Simulation summary

Zn₂MgTe₃ (space group I4̄m2, #119)
functional: PET-OMAD-S (machine-learned potential)
volume per atom: 29.7 Å³/atom

AlAg (space group I4₁/amd, #141)
functional: PBE
volume per atom: 17.1 Å³/atom
observed: AlAg (R-3m): volume 17.18 Å³/atom (diffraction)

Co₃SCl₄ (space group I2₁2₁2₁, #24)
functional: r2SCAN+U
magnetic moment: 0.00 μB per atom

MoNbW₂Ti₄Si₈ (space group Amm2, #38)
functional: vdW-DF-C09
formation energy: -0.41 eV per atom

BiGaO3 (space group Pc)
functional: r2SCAN
calculated energy band gap: 2.95 eV

BaSnS2 (space group P21/c)
functional: DD-RSH-CAM with spin-orbit coupling
calculated energy band gap: 2.62 eV
observed: band gap 2.4 eV (monoclinic)

cubic Laves phase Ir₂Sr, biaxially strained by -3% in the (001) plane
functional: PBEsol
volume per atom: 18.1 Å³/atom

ThZrCN₄ (space group P4mm, #99)
functional: HSE06
calculated min. direct gap: 3.59 eV

OsSrB (space group P4/nmm, #129)
functional: r2SCAN
theoretical density: 6.62 g/cm3
E_coh: 5.62 eV per atom
electronic DOS g(EF): 0.69 per eV per atom

OsLuGe (space group Pnma, #62)
functional: r2SCAN
magnetic moment: 0.00 μB per atom

body-centered cubic sodium
functional: PBEsol
bulk modulus K: 8 GPa
observed: bulk modulus 6.4 GPa (bcc)

GaNi₂Ge (space group P2₁, #4)
functional: r2SCAN
formation energy: -0.27 eV per atom

CsGe₃NbO₉ (space group R32, #155)
functional: a learned potential, harmonic, on a structure that the potential relaxed and DFT didn't
minimum optical mode frequency at Γ from a machine-learning force field (MLFF, imaginary modes negative): -66 cm⁻¹
maximum phonon frequency at Γ from a machine-learned interatomic potential (no NAC): 988 cm⁻¹
lowest vibrational wavenumber among modes that double the unit cell (machine-learned force field, negative when imaginary): -51 cm⁻¹
imaginary soft-mode frequency from an ML potential (most negative value, 0 if none): -66 cm⁻¹
phonon ω_max (MLIP): 1009 cm⁻¹

Ni2CuCdN (space group P4/mmm)
functional: r2SCAN
theoretical density: 8.91 g/cm3
E_hull (compound itself excluded from the hull): 61 meV atom⁻¹
E_coh: 3.82 eV per atom
electronic DOS g(EF): 0.28 per eV per atom

Co₂IrTa (space group P4/mmm, #123)
functional: SevenNet-l3i5 (machine-learned potential)
remark: without LO-TO splitting
highest-frequency Γ mode without LO–TO splitting: 211 cm⁻¹

ZnTe–ZnSe mixed crystal with 11% ZnSe and P impurities at a density of 10^17.62 cm⁻³ (growth conditions: 1000 °C, anion share 0.31)
functional: VASP (PBEsol)
log₁₀ of the hole density in cm⁻³: 18.41
acceptor ionisation energy: 0.0515 eV
log₁₀ of the solute saturation concentration in cm⁻³: 20.19
supersaturation in energy terms: -1.05 eV

rubidium pentasulfide (Rb₂S₅) (space group C2, #5)
functional: r2SCAN
optical dielectric constant calculated with r2SCAN: 3.58

Sr2AlOsO6 (space group Cmmm)
functional: r2SCAN
maximum local magnetic moment: 1.09 μB
magnetization: 0.00 T
min(E_non-FM) − EFM: -343 meV per magnetic atom

MoY₆O₁₂ (space group R3̄, #148)
functional: r2SCAN
theoretical density: 5.33 g/cm3
E_hull (compound itself excluded from the hull): -1 meV atom⁻¹
E_coh: 6.95 eV per atom

wurtzite indium nitride (space group P6₃mc, #186), -2.4% (0001) biaxial strain, out-of-plane dimension fixed
functional: HSE06+D3(BJ)
calculated energy band gap: 0.84 eV
observed: unstrained InN (wurtzite, P63mc): band gap 0.7 eV (298 K, approximate)

barium hexafluorozirconate (BaZrF₆) (space group Fm3̄m, #225)
functional: PBE
theoretical density: 2.85 g/cm3
E_hull (compound itself excluded from the hull): -15 meV atom⁻¹
E_coh: 5.73 eV per atom

AlBN₂ (space group P4̄m2, #115)
functional: PBE+D3(BJ)
calculated energy band gap: 2.63 eV

PtNiNb (space group Imm2, #44)
functional: r2SCAN
bulk modulus K: 241 GPa

Ge₅Si₆C₅ (space group Cm, #8), at p = 4 GPa
functional: GFN1-xTB (tight binding)
electronic DOS in a window of about ±0.4 eV centered on the Fermi energy: 0.124 states/eV per atom

LiPt2 (space group Fd-3m)
functional: PBE
formation energy: -0.43 eV per atom

AuKCs (space group C2/m, #12)
functional: r2SCAN, for the best-conducting or the mean polarisation
ħω_p of the lowest plasmon (most conductive polarisation or polarisation average): 1.88 eV

Rb3WO4F (space group I4/mcm)
functional: r2SCAN
theoretical density: 4.79 g/cm3
E_hull (compound itself excluded from the hull): 4 meV atom⁻¹
E_coh: 4.97 eV per atom

zinc hydroxyfluoride (Zn(OH)F) (space group P6₃mc, #186)
functional: r2SCAN+rVV10
calculated energy band gap: 3.55 eV
observed: Zn(OH)F (Pna21): optical gap 3.6 eV (298 K, direct transition assumed in Tauc analysis, UV-Vis Tauc plot)

ScNaO₂ (space group C2/c, #15), gap: G0W0
functional: the Bethe-Salpeter equation (on r2SCAN's bands)
BSE-calculated electron–hole binding energy of the lowest-lying spin-singlet exciton: 0.786 eV
energy of the first non-dark singlet exciton relative to the lowest singlet: 168 meV
exciton singlet–triplet splitting: 29.5 meV

TaTiCN (space group P4/mmm, #123)
functional: MACE-MPA-0 (machine-learned potential)
Hill-averaged shear modulus GH: 177.5 GPa
modulus of elasticity (Hill average): 446.8 GPa
C11: 566.7 GPa
C12: 250.0 GPa
C13: 131.5 GPa
C33: 622.2 GPa

ZnBeSeTe (space group P3m1, #156), biaxially strained by +1.5% in the (0001) plane
functional: LDA
calculated energy band gap: 1.25 eV

inverse perovskite AlSc₃N, wavelength: 555, thickness: 200
functional: PBEsol, from the optical spectrum
ωp,intra: 3.07 eV